When Li3Sc2PuS6 (C2/m) is calculated with r2SCAN, the calculated minimum direct band gap is 0.93 eV and the calculated fundamental gap including spin–orbit effects is 0.71 eV. When AcFO (R3̄m) is calculated with HSE06, the calculated minimum direct band gap is 5.87 eV, the calculated fundamental gap including spin–orbit effects is 5.27 eV and the calculated lowest direct energy gap with spin–orbit effects is 5.81 eV. We ran HSE06 on VHO (F-43m) and found that its calculated minimum direct band gap is 3.79 eV. We ran HSE06 on KO₂Tm (R3̄m) (remark: 4f levels left out) and found that its calculated minimum direct band gap is 5.72 eV and its calculated fundamental gap including spin–orbit effects is 5.64 eV. We ran r2SCAN+rVV10 on C₁₀H₁₆Br₃HgN (P1̄) and found that its calculated minimum direct band gap is 3.27 eV and its calculated fundamental gap including spin–orbit effects is 3.13 eV. When Cs₂I₆RbTl₃ (C2/m) is calculated with r2SCAN+rVV10, the calculated minimum direct band gap is 3.42 eV and the calculated fundamental gap including spin–orbit effects is 3.01 eV. When Cl₆PuRbSn (P312) is calculated with r2SCAN+U, the calculated minimum direct band gap is 2.05 eV and the calculated fundamental gap including spin–orbit effects is 1.88 eV. We ran HSE06 on F₆HgNa₂Pd (P1) and found that its calculated minimum direct band gap is 3.44 eV, its calculated fundamental gap including spin–orbit effects is 3.32 eV and its calculated lowest direct energy gap with spin–orbit effects is 3.39 eV. We ran HSE06 on Cs3KPo2 (P-4m2) and found that its calculated minimum direct band gap is 2.17 eV, its calculated fundamental gap including spin–orbit effects is 1.54 eV and its calculated lowest direct energy gap with spin–orbit effects is 1.59 eV. When F₁₂Li₃Mg₄Tl (Im3̄) is calculated with HSE06, the calculated minimum direct band gap is 6.95 eV, the calculated fundamental gap including spin–orbit effects is 6.44 eV and the calculated lowest direct energy gap with spin–orbit effects is 6.53 eV. When BaCaCdP₂ (Cmc2₁) is calculated with HSE06, the calculated minimum direct band gap is 1.71 eV and the calculated fundamental gap including spin–orbit effects is 1.48 eV. When H₂Np₂SSe (P3̄m1) is calculated with HSE06, the calculated minimum direct band gap is 1.36 eV. Experiment gives CuGaSeS (I-42d) a band gap of 2.08 eV (experimental value quoted from Samanta). We ran HSE06 on CuGaSeS (Pmm2) and found that its calculated minimum direct band gap is 1.26 eV. When AuBr₃Rb₄ (Cmmm) is calculated with HSE06, the calculated minimum direct band gap is 3.95 eV, the calculated fundamental gap including spin–orbit effects is 3.89 eV and the calculated lowest direct energy gap with spin–orbit effects is 3.89 eV. When F₄Ge₂O (Cc) is calculated with HSE06, the calculated minimum direct band gap is 5.37 eV and the calculated fundamental gap including spin–orbit effects is 5.15 eV. We ran r2SCAN+rVV10 on RbErGeBr6 (P312) (remark: 4f levels left out) and found that its calculated minimum direct band gap is 3.80 eV.